First-principles data

| Crystal | Symmetry | System | Theory | Remark | Result | measured |
|---|---|---|---|---|---|---|
| Nb3V3Sn2 | Pmm2 | - | r²SCAN | - | mean Bader charge on niobium atoms 0.27 e; mean Bader charge on vanadium atoms 0.44 e; mean Bader charge on tin atoms -1.07 e | - |
| tetragonal La-Au-Sn compound La2Au2Sn | P4/mbm | 119Sn Mössbauer parameters | r²SCAN | - | δ(Sn) relative to CaSnO3 or SnO2 2.10 mm/s; ΔEQ(Sn) -0.01 mm/s; principal EFG component Vzz at the Sn site 0.105 ×10²¹ V/m²; ηQ(Sn) 0.00 | - |
| IrSi on GaN(0001) | - | - | r2SCAN with HSE06 band edges | this method failed its lab check | Schottky barrier to the conduction band 2.00 eV; Schottky barrier to the valence band 1.15 eV | - |
| trigonal barium zirconium titanium oxide (Ba3Zr2TiO9) | P-3m1 | neutral barium self-interstitial (Ba_i), 30-atom simulation cell | HSE06 | - | theoretical largest spacing between adjacent energy levels near the Fermi level 3.346 eV; theoretical HOMO-LUMO gap 0.000 eV | - |
| cubic yttria | - | calcium–vacancy defect pair (CaY–VY) | HSE06 | the host may rearrange around Ca_Y–v_Y(+1); another spin is within 0.1 eV | M_tot (q = +1) 3 μ_B | - |
| γ-bismuth triborate | P21/c | oxygen vacancy (VO), 4e site (0.19, 0.53, 0.32) | r2SCAN with HSE06 band edges | further charges may be stable | ZPL energy for hole capture by the 0 charge state 3.54 eV; reorganisation energy λ for hole capture by a centre of charge 0 1.64 eV; mean phonon energy of the q → q + 1 hole-capture transition with q = 0 74 meV; classical energy barrier for hole capture by multiphonon emission at charge 0 0.56 eV; photoluminescence peak energy for radiative recombination of a valence-band hole with the defect in charge state 0 1.91 eV; spectral width of the emission at T = 300 K (h⁺ capture, initial q = 0) 0.87 eV | - |
| orthorhombic nickel gallate | Imma | - | r2SCAN+U | - | second-order elastic constant C44 48.4 GPa; second-order elastic constant C55 107 GPa; second-order elastic constant C66 47.5 GPa | - |
| orthorhombic ZnGeN2 | Pna21 | - | OFR2 | - | theoretical smallest direct gap 1.76 eV | band gap 3.2 eV (powder, diffuse reflectance at room temperature) |
| rhombohedral sodium gallate | R-3m | at T = 600 K | r²SCAN | - | 50% quantile of the κL-weighted phonon frequency distribution for a 100 nm grain size 138 1/cm; 90% quantile of the κL-weighted phonon frequency distribution for a 100 nm grain size 306 1/cm | - |
| tetragonal francium scandium fluoride (Fr2ScF5) | P4/mmm | - | r²SCAN | - | E_hull 0.0 meV atom⁻¹; density ρ 5.01 g/cc; formation energy with SOC -3.639 eV/atom | - |
| monoclinic ordered Cs0.2Rb0.8F | C2/m | - | r²SCAN | - | electron effective mass m* 0.46 m₀ | - |
| orthorhombic La-Ag-Sn compound LaAgSn | Pnma | - | r²SCAN | - | bare Drude plasma energy 1.65 eV; smallest principal value of unscreened ħω_p 1.32 eV; energy of the lowest plasmon mode 11.93 eV; solar absorptance of an opaque sample 50 %; luminous transmittance T_lum for a 10 nm thin film 24 %; width of the hyperbolic frequency range 0.00 eV | - |
| α-MoSi2 | I4/mmm | - | HSE06 + SOC | - | Seebeck coefficient S of the undoped material at 300 K 2 μV K⁻¹; Seebeck coefficient S of the undoped material at 600 K 4 μV K⁻¹; Seebeck coefficient S of the undoped material at 900 K 5 μV K⁻¹ | - |
| monoclinic copper niobate | - | - | r²SCAN | - | second-order elastic constant C44 43.8 GPa; second-order elastic constant C55 72.0 GPa; second-order elastic constant C66 78.3 GPa; second-order elastic constant C15 27.0 GPa; second-order elastic constant C25 14.7 GPa; second-order elastic constant C35 14.1 GPa | - |
| trigonal ordered Mg0.5Cd0.25Hg0.25Te | P3m1 | biaxial ε∥ = -1%, (0001) plane | HSE06 | - | theoretical bandgap 1.37 eV | - |
| Au4In2SnSb | I4/mmm | (100) surface, 11.2 Å film | PBEsol | doubtful | D(E) averaged from about 0.2 eV below to about 0.2 eV above EF 0.448 states/eV per atom | - |
| tetragonal calcium zinc nitride (Ca2ZnN2) | I4/mmm | zinc vacancy (VZn) | r2SCAN with HSE06 band edges | - | (+3/+2) thermodynamic transition level above the valence band edge 0.07 eV; (+3/+2) thermodynamic transition level below the conduction band edge 1.57 eV; (+2/+1) thermodynamic transition level above the valence band edge 1.15 eV; (+2/+1) thermodynamic transition level below the conduction band edge 0.50 eV | - |
| cubic V-Fe-Ru-Al compound VFeRuAl | F-43m | at T = 300 K | r²SCAN | - | phonon frequency below which 50% of the heat is carried 127 1/cm; phonon frequency below which 90% of the heat is carried 271 1/cm | - |
| rhombohedral lanthanum palladium selenide (La2Pd2Se) | R-3m | - | r2SCAN+rVV10 | - | La-5d N(EF) per eV per La atom 0.17; La-4f N(EF) per eV per La atom 0.017; Pd-4d N(EF) per eV per Pd atom 0.041; Se-4p N(EF) per eV per Se atom 0.031 | - |
| monoclinic barium hexahydroxocuprate(II) | P21/c | - | r²SCAN | - | E_hull 0.0 meV atom⁻¹; E_coh 4.23 eV/atom; density ρ 4.50 g/cc | - |
| rhombohedral barium lanthanum ruthenium oxide (Ba2LaRuO6) | R-3 | biaxial ε∥ = +0.75%, (0001) plane | HLE17 | not the ground state | total magnetic moment per atom 0.30 μ_B/atom | - |
| orthorhombic niobium vanadium oxide (Nb2VO4) | Pbcn | - | r2SCAN+U | - | bulk modulus B 176 GPa | - |
| rhombohedral cesium holmium sulfide (CsHoS2) | R-3m | valence-band holes | r2SCAN + SOC | - | largest ratio of power factor to scattering time at 300 K 7.5 ×10¹⁰ W/(m K² s); largest ratio of power factor to scattering time at 600 K 28 ×10¹⁰ W/(m K² s); largest ratio of power factor to scattering time at 900 K 50 ×10¹⁰ W/(m K² s) | - |
| BaCu3Zn2 | P6/mmm | - | r²SCAN | - | Ba-5d N(EF) per eV per Ba atom 0.99; Cu-3d N(EF) per eV per Cu atom 0.083; Zn-3d N(EF) per eV per Zn atom 0.013 | - |
| monoclinic cesium rubidium palladium fluoride (CsRb2PdF6) | P21/c | - | r²SCAN | - | principal EFG component Vzz at the Cs site -5.12 ×10²¹ V/m²; ηQ(Cs) 0.93; magnitude of e²qQ/h at the Cs site 0.425 MHz; position of the highest-frequency peak in the cesium NQR spectrum 0.083 MHz; principal EFG component Vzz at the Rb site 4.31 ×10²¹ V/m²; ηQ(Rb) 0.51 | - |
| trigonal Sn2Sb2Te4S | P-3m1 | conduction-band electrons | r2SCAN + SOC | The undoped crystal's own electrons and holes change the coefficient by 10 μV/K or more up to 10¹⁸ per cm³ at 300 K, up to 10¹⁹ at 600 K and up to 10²⁰ at 900 K, and the second set's often at heavier doping and lower temperature too. Those values, of which some even have their sign reversed, hang on the gap, and on giving electrons and holes the same relaxation time. r2SCAN usually makes a gap too narrow. HSE06 gives these bands a gap of 0.11 eV | S (900 K, doping 1e+18 cm⁻³) 43 μV K⁻¹; S (900 K, doping 1e+20 cm⁻³) -207 μV K⁻¹ | - |
| tetragonal yttrium magnesium germanide (Y2MgGe2) | P4/mbm | - | r²SCAN | - | principal EFG component Vzz at the Y site 2.73 ×10²¹ V/m²; ηQ(Y) 0.98; principal EFG component Vzz at the Mg site -0.42 ×10²¹ V/m²; ηQ(Mg) 0.00; magnitude of e²qQ/h at the Mg site 2.00 MHz; position of the highest-frequency peak in the magnesium NQR spectrum 0.601 MHz | - |
| orthorhombic lithium magnesium chromium oxide (LiMgCrO4) | Cmcm | - | HSE06 | - | maximum absolute site-projected moment within Cr spheres 0.79 μ_B | - |
| TiW8 | I4/mmm | - | r2SCAN, with independent particles | - | extinction coefficient κ of the film at a wavelength of 193 nm 3.54; refractive index n of the film at 193 nm 1.45; film thickness required to reach an optical density of 3 at 193 nm 30 nm | - |
| tetragonal hafnium titanium nitride (HfTiN) | I41md | - | r²SCAN | - | mean linear thermal expansion coefficient at 300 K within the full quasi-harmonic approximation (r2SCAN) 5.3 ppm/K; absolute ratio of negative- to positive-Grüneisen mode contributions to thermal expansion at 300 K, calculated with r²SCAN 4 % | - |
| Sr3Co(CN)3 | P63/m | interstitial H, in the growth that favours it most | r2SCAN with HSE06 band edges | further charges may be stable | formation energy in the +1 charge state with the Fermi level at the valence band maximum -0.33 eV; formation energy in the -1 charge state with the Fermi level at the valence band maximum 1.89 eV | - |
| trigonal CaRbSbBr6 | P312 | - | r2SCAN+rVV10 | - | E_hull 32 meV atom⁻¹; E_coh 3.14 eV/atom; density ρ 3.58 g/cc; formation energy with SOC -1.494 eV/atom | - |